Computed values

crystal	space group	case	method	remark	result	measured
iron(III) selenate	P2_1/c, monoclinic	-	r2SCAN+U shifted to the HSE06 gap	-	threshold energy for direct absorption of 1 per micrometer 3.92 eV; calculated offset of the absorption onset above the band gap 0.07 eV; threshold energy for direct absorption of 10 per micrometer 4.12 eV; direct optical absorption coefficient α at λ = 589 nm 0.00 per μm; ideal solar conversion efficiency of a 0.5 micron thick PV cell without phonon-assisted absorption 0.1 %	-
GeMgSr	P4/nmm, tetragonal	-	r2SCAN meta-GGA	-	η_Q(Ge) 0.00; modulus of the germanium nuclear quadrupole coupling e²Qq/h 17.0 MHz; position of the highest-frequency peak in the germanium NQR spectrum 2.83 MHz	-
LaMoO4	Cmcm	-	r2SCAN+U	-	largest sphere-integrated spin magnetic moment 0.45 μB	-
AgGa9Al2	C2/m	-	r2SCAN meta-GGA	-	ρλ along the worst axis 11.8 ×10⁻¹⁶ Ω m²	-
Al2GaP3	Cc, monoclinic	at 300 K	r2SCAN meta-GGA	-	median mean free path of heat-carrying phonons 370 nm; v_median of heat-carrying phonons 3.9 km/s; median lifetime of heat-carrying phonons 89 ps	-
Y2Pd3Ag2	C2/m	-	r2SCAN meta-GGA	-	absorption cross section per unit volume of a small sphere in water from 400 to 700 nm 18 μm²/μm³; absorption cross section per unit volume of a small sphere in water from 700 to 1350 nm 8.0 μm²/μm³	-
Ag2Pd5Ti	I4/mmm, tetragonal	-	r2SCAN meta-GGA	-	lightness (L*) 86; a* 0.00; CIELAB yellow-blue coordinate b* 3; CIELAB chroma C* 3	-
P4132 Mo3Al2C(100) on P63/mmc Hf(10-10)	-	-	r2SCAN+rVV10	-	work of separation (WoS) 5.08 J/m^2; shortest interatomic distance across the interface 2.18 Å; work function of Mo3Al2C minus that of Hf 0.36 eV	-
Ir3Cu4Al3	P2/m	(100) surface, 16.9 Å film	vdW-DF-C09	-	vacuum work function 4.50 eV	-
SiSr2Zn	Amm2, orthorhombic	-	r2SCAN meta-GGA	metallic, and in good metals electrons carry most of the heat	B/G 1.46; speed of sound (longitudinal) 4.24 km/s; shear sound velocity 2.54 km/s; mean sound velocity v_m 2.81 km/s; Debye temperature θ_D 270 K; minimum lattice thermal conductivity κ_min 0.54 W/m·K	-
C12H20S6	I41/a	-	HSE06 hybrid DFT	-	calculated E_g 4.65 eV	-
F5GeMnNa	C2/c, monoclinic	-	r2SCAN+U	-	net magnetization 0.00 μ_B/atom	-
GaN covered by a-AlPrO3	-	-	r2SCAN with hybrid band edges	a learned potential made the glass; this method failed a lab check: barrier for electrons; 4f levels left out	conduction band discontinuity (AlPrO3 minus GaN) 1.93 eV	-
DyRb3Sc2Se6	C2/m, monoclinic	-	r2SCAN+rVV10	-	mean atomic volume 28.1 Å³/atom	-
Ge2La6MgS14	P3, trigonal	at 300 K	r2SCAN meta-GGA	-	cutoff frequency for 50% of the phonon heat transport in 100 nm grains 44 cm-1; cutoff frequency for 90% of the phonon heat transport in 100 nm grains 95 cm-1	-
Ag4Al3Si3O12Cl	P-43n	temperature: 300	Boltzmann equation in PET-MAD, on a structure that the potential relaxed and DFT didn't	-	direction-averaged lattice thermal conductivity at room temperature from the phonon BTE with a machine-learning interatomic potential 1.41 W/m·K; lattice thermal conductivity along the most conductive direction at room temperature from the Boltzmann transport equation with a machine-learned potential 1.41 W/m·K; κ_L along the lowest-κ direction at room temperature (MLIP, BTE) 1.41 W/m·K; ratio of maximum to minimum directional lattice thermal conductivity at room temperature from the Boltzmann transport equation with a machine learning interatomic potential 1.00; average lattice thermal conductivity without isotope scattering at room temperature from the Boltzmann transport equation with a machine-learned interatomic potential 1.41 W/m·K; average phonon linewidth-to-frequency ratio at room temperature from the Boltzmann transport equation with a machine-learned interatomic potential 4.43 %	-
Cs2HgB9Se9	P-1	-	r2SCAN meta-GGA	-	mean atomic volume 25.9 Å³/atom	volume = 24.61 Å³/atom (diffraction)
La2S5Zr	Pnma, orthorhombic	-	r2SCAN meta-GGA	-	frequency of the highest phonon mode 342 cm-1; highest LO phonon frequency at Γ 342 cm-1; average phonon wavenumber 193 cm-1; first-moment Debye temperature 370 K; width of the widest forbidden frequency range between phonon bands 0 cm-1; E_ZPE 35.9 meV atom⁻¹	-
ordered W0.5Mo0.5S2	Cmm2, orthorhombic	-	r2SCAN + SOC	The undoped crystal's own electrons and holes change the coefficient by 10 μV/K or more up to 10¹⁸ per cm³ at 900 K, and the second set's often at heavier doping and lower temperature too. Those values hang on the gap, and on giving electrons and holes the same relaxation time. r2SCAN usually makes a gap too narrow. HSE06 gives these bands a gap of 1.49 eV	undoped conductivity σ divided by scattering time τ at 600 K 0.00022 ×10¹⁸ per Ω m s; undoped conductivity σ divided by scattering time τ at 900 K 0.013 ×10¹⁸ per Ω m s	-
N4TiVW2	Amm2, orthorhombic	-	PET-OMAD-S (machine-learned potential)	-	lowest optical phonon frequency at Γ (imaginary shown as negative) 168.4 cm-1	-
sigma-Ni2P2O7	P21/c	-	r2SCAN+U	-	electron DOS effective mass 24 m_e; conduction-band effective DOS at room temperature 3e+21 cm⁻³; energy difference from the first conduction band to the next with the same spin 0.00 eV; m_h 9.2 m_e; hole DOS effective mass 8.8 m_e; hole effective density of states (Nv) at room temperature 6.5e+20 cm⁻³	-
ordered RbHg0.5Cd0.5Cl3	I4/m, tetragonal	-	r2SCAN+rVV10	-	energy above the hull (EAH) 24 meV atom⁻¹; energy of cohesion 2.79 eV per atom; D_calc 4.17 g/cm3; formation energy with SOC -1.623 eV per atom	-
Au2POF5	Imm2	on the lattice of Ag2POF5	HSE06 hybrid DFT	-	lowest optical phonon frequency at Γ (imaginary shown as negative) -85.13 cm-1	-
LaSc2Si4	Immm, orthorhombic	-	r2SCAN meta-GGA	-	formation enthalpy -0.76 eV per atom	-